Formula; Space group; System; Method; Remark; Highest Γ-point phonon frequency [cm-1]; lab value
tetragonal TaIr2Ni; P4/mmm, tetragonal; -; r2SCAN; without LO-TO splitting; 219; -
cubic HfMnCuRh; F-43m, cubic; fixed HfMnIrRh cell; PBEsol; without LO-TO splitting; 183; -
orthorhombic SnBrF; Pnma, orthorhombic; -; r2SCAN; without LO-TO splitting; 315; -
orthorhombic ordered Sn0.25Si0.75; Pmmn, orthorhombic; -; HSE06; without LO-TO splitting; 506; -
monoclinic MoB2O6; C2, monoclinic; -; HSE06; without LO-TO splitting; 1480; -
SrRh2B2N; I4/mmm; -; r2SCAN; without LO-TO splitting; 1168; -
monoclinic CsC2O2; C2/m, monoclinic; [010] axis strained uniaxially by -1.2%; r2SCAN; without LO-TO splitting; 1790; -
monoclinic silicon diphosphate; P2_1/c, monoclinic; -; r2SCAN; without LO-TO splitting; 1313; SiP2O7 (cubic, Pa-3): highest zone-centre phonon = 1234 cm⁻¹ (polycrystal, Ag mode, Raman spectroscopy)
monoclinic LiTl4Br3I2; C2/m, monoclinic; -; PBEsol; without LO-TO splitting; 352; -
tetragonal CaLa2GeN; P4/mmm, tetragonal; -; HISS; without LO-TO splitting; 355; -
hexagonal TiPdSi; P-62m, hexagonal; -; HSEsol; without LO-TO splitting; 386; -
trigonal SrAg2S2; P-3m1, trigonal; -; LDA; without LO-TO splitting; 272; -
Zn5Sn3Se8; R-3m; -; r2SCAN; without LO-TO splitting; 179; -
monoclinic indium sesquiselenide; Cc, monoclinic; -; r²SCAN+rVV10; without LO-TO splitting; 235; In2Se3 (3-layer polytype, R3m): highest zone-centre phonon = 250 cm⁻¹ (295 K, micro-Raman)
tetragonal MgAg2SnTe4; I-4, tetragonal; -; PBEsol; without LO-TO splitting; 245; -
tetragonal ordered CaTe0.2Se0.8; I4/m, tetragonal; -; r²SCAN+rVV10; without LO-TO splitting; 240; -